First-principles data

Compound & Symmetry & Case & lab value & Method & Result \\
\hline
BeICl & C2/m & - & - & r2SCAN+rVV10 & splitting of the top two valence bands 0.21 eV \\
lead orthogermanate (110) surface & P42/mbc & - & - & DFT-r2SCAN & surface energy γ 0.32 J/m^2 \\
D019 Fe3Sn & P63/mmc & +5.4% shear strain between [11-20] and [0001] & unstrained Fe3Sn (P63/mmc): saturation moment per atom = 1.7 μB (single crystal, 2 K, SQUID magnetometry) & PBEsol+SOC & magnetization M 1.75 μB per atom \\
CuNi2Co & P4/mmm & - & - & DFT-r2SCAN & CIELAB lightness 85; CIE 1976 a* coordinate 1; b* coordinate in CIELAB colour space 6; chroma C* 6 \\